Calculated properties

Cs2Ag2SeTe [P-6m2] was studied in HSE06, where its calculated Eg^dir equals 0.833 eV and its hole effective mass (harmonic mean over directions) equals 0.238 mₑ.
Within HSE06, N₂W [P-6m2] is found to have a calculated Eg^dir of 1.996 eV.
AlO₈Sc₃Zn₂ [R-3m] was studied in HSEsol, where its calculated Eg^dir equals 4.931 eV.
Al₃As₆Ga₂In [P3m1] was studied in HISS, where its calculated Eg^dir equals 1.715 eV.
As measured, PSi (Cmc21) has a band gap of 1.71 eV. Within GW (G0W0 from HSE06), PSi [C2/m] is found to have a calculated Eg^dir of 1.924 eV.
Within r2SCAN50, Al₅In₂P₃Sb₄ [R3m] is found to have a calculated Eg^dir of 2.661 eV.
Within B3LYP, F₆InSb [C2/m] (+1.5% [100] uniaxial strain) is found to have a calculated Eg^dir of 5.253 eV.